Simulation summary

r²SCAN predicts that RbKAuSb (space group No. 59) has an electronic permittivity by r2SCAN of 6.71.

r²SCAN predicts that indium (In) (space group No. 139) (uniaxial [100] strain of -2.4%) has a theoretical band gap of 0.00 eV. When unstrained In (I4/mmm) is measured, the band gap is 0 eV (a metal, no gap).